crystal & symmetry & system & experiment & functional & remark & result \\
\hline
LiAlC & F-43m & - & - & the learned potential PET-MAD & - & relative energy of the lowest competing CSP structure (this crystal = 0) -26 meV/atom \\
coloradoite (mercury(II) telluride) & - & at 4 GPa & HgTe (zinc blende, F-43m): highest zone-centre phonon 116 cm⁻¹ (film, 1.5 K, resonant Raman scattering) & DFT-PBEsol & without LO-TO splitting & highest-frequency Γ mode without LO–TO splitting 130 cm⁻¹ \\
Bi2STe2 & R-3m & isolated sheet, thickness 1 layer & - & PBE+D3(BJ) & - & energy of cleavage 0.4 J m⁻² \\
defect chalcopyrite CdGa2Se4 & I-4 & - & electronic permittivity 6.2 (along c) & DFT-PBE & - & lowest optical-branch frequency at the BZ center (negative for an imaginary mode) 62.53 cm⁻¹; average high-frequency dielectric constant 7.441; long-wavelength index of refraction (isotropic average) 2.728 \\